First-principles data

With r2SCAN meta-GGA, we obtain for MoRuCo in P63/mmc a lattice constant a of 4.154 Å, a lattice constant c of 5.229 Å, a calculated density of 10.88 g/cc, an average nearest-neighbor distance ⟨dNN⟩ of 2.470 Å and a mean interatomic distance between molybdenum and its 11 nearest neighbouring atoms of 2.619 Å.
With r²SCAN0, we obtain for D023 HfAl3 in I4/mmm a lattice constant a of 3.969 Å and a lattice constant c of 17.046 Å. When HfAl3 (I4/mmm) is measured, a = 3.988, c = 17.14 Å (powder X-ray diffraction).
With r2SCAN meta-GGA, we obtain for Al (aluminum) a lattice constant a of 3.994 Å, a calculated density of 2.812 g/cc, an average nearest-neighbor distance ⟨dNN⟩ of 2.824 Å, a shortest Al nearest-neighbour distance of 2.824 Å and a longest Al bond length in the first coordination shell of 2.824 Å. Experimentally, it has a = 4.05 Å (face-centered cubic) and a density of 2702 kg/m³, or 2.702 g/cm³ (300 K).
With r²SCAN+rVV10, we obtain for Sn3Si5C6Ge2 in P3m1 (-0.8% (0001) biaxial strain) a lattice constant a of 3.259 Å, a lattice constant c of 25.63 Å, a calculated density of 5.030 g/cc, an average nearest-neighbor distance ⟨dNN⟩ of 2.009 Å, a shortest Si nearest-neighbour distance of 1.861 Å and an out-of-plane strain normal to (0001) of 0.247 %.